First-principles data

orthorhombic V2CrRuP4 (space group Cmce)
functional: r²SCAN
average volume per atom: 14 Å³/atom

orthorhombic ReO3F (perrhenyl fluoride) (space group Cmc2_1)
functional: r²SCAN+rVV10
average volume per atom: 13 Å³/atom

tetragonal ZrCr2H2 (space group I-4)
functional: GGA-PBE
average volume per atom: 10 Å³/atom

trigonal K2AgIrCl6 (space group P-3m1)
functional: r²SCAN+rVV10
average volume per atom: 27 Å³/atom

zinc-blende ZnS, -0.5% uniaxial strain along [111]
functional: AM05
average volume per atom: 19 Å³/atom
experiment: unstrained ZnS (F-43m): volume 19.78 Å³/atom (diffraction)

gamma-copper(I) bromide (space group F-43m)
functional: GFN1-xTB (tight binding)
average volume per atom: 25 Å³/atom
experiment: volume 23.03 Å³/atom (diffraction)

tetragonal Li2CdSnTe4 (space group I-42m)
functional: HSE
average volume per atom: 33 Å³/atom

orthorhombic Ba3Mn4Ni2P6 (space group Fmmm)
functional: r²SCAN
average volume per atom: 20 Å³/atom

orthorhombic HfNbP (space group Pnma)
functional: r²SCAN
average volume per atom: 17 Å³/atom

PbSiGe6 (space group Amm2), +1.6% uniaxial strain along [010]
functional: GGA-PBEsol
average volume per atom: 25 Å³/atom

La6Mg2Ag (space group P-62m)
functional: r²SCAN
average volume per atom: 32 Å³/atom

hexagonal Sc4AlSn (space group P-6m2)
functional: GGA-PBE
average volume per atom: 22 Å³/atom

TlYSe2 (space group R3m)
functional: r²SCAN+rVV10
average volume per atom: 29 Å³/atom

kotulskite (PdTe) (space group P63/mmc)
functional: GGA-PBEsol
average volume per atom: 21 Å³/atom
experiment: volume 21.17 Å³/atom (diffraction)

B11 ZrAg (space group P4/nmm)
functional: MACE-MPA-0 (machine-learned potential)
remark: doubtful: it relaxed to a cell whose proportions differ from the given one's by over 8%
average volume per atom: 20 Å³/atom
experiment: volume 19.85 Å³/atom (diffraction)

Ti3Cu (space group Pm-3n)
functional: GGA-PBE
average volume per atom: 16 Å³/atom
experiment: Ti3Cu (P4/mmm): volume 15.53 Å³/atom (diffraction)

orthorhombic SeO2 (selenium dioxide) (space group P2_12_12_1)
functional: r²SCAN+rVV10
average volume per atom: 14 Å³/atom
experiment: SeO2 (P42/mbc): volume 14.65 Å³/atom (173 K, diffraction)

orthorhombic GaSeBr (space group Pnnm)
functional: HSE06+D3
average volume per atom: 27 Å³/atom

cubic Tl3PS4 (thallium tetrathiophosphate) (space group I-43m)
functional: r²SCAN+rVV10
average volume per atom: 27 Å³/atom
experiment: Tl3PS4 (Pnma): volume 26.53 Å³/atom (diffraction)

cubic Ti2CrFe (space group Fm-3m)
functional: r²SCAN
average volume per atom: 14 Å³/atom

EuNiSi2 (space group Cmcm)
functional: r²SCAN
average volume per atom: 17 Å³/atom

TlInS2-III (space group P63/mmc)
functional: r²SCAN+rVV10
average volume per atom: 24 Å³/atom
experiment: volume 23.63 Å³/atom (diffraction)

tetragonal LiNi8 (space group I4/mmm)
functional: r²SCAN
average volume per atom: 11 Å³/atom

tetragonal Na11Ni4Ga2Al (space group P-4m2)
functional: r²SCAN+rVV10
average volume per atom: 27 Å³/atom

rock-salt silver bromide
functional: GGA-PBE
average volume per atom: 25 Å³/atom
experiment: volume 24.07 Å³/atom (diffraction)

Na2BaMg(CO3)2F2 (space group P-3m1)
functional: HSE
average volume per atom: 12 Å³/atom

Mn2NiH6 (space group Immm)
functional: r²SCAN
average volume per atom: 6 Å³/atom

Na2BaHgSb2 (space group P3m1)
functional: r²SCAN
average volume per atom: 30 Å³/atom

SiC (space group R3m)
functional: optB88-vdW
average volume per atom: 15 Å³/atom
experiment: SiC (P3m1): volume 10.34 Å³/atom (diffraction)

orthorhombic InI (indium(I) iodide) (space group Cmcm)
functional: optB86b-vdW
average volume per atom: 36 Å³/atom
experiment: volume 37.35 Å³/atom (diffraction)

Pd (palladium), +0.75% biaxial strain in the (001) plane
functional: EAM (force field)
average volume per atom: 15 Å³/atom
experiment: unstrained Pd (Fm-3m): volume 14.75 Å³/atom (diffraction)

PdNbSbO5 (space group Pm)
functional: r²SCAN+rVV10
average volume per atom: 15 Å³/atom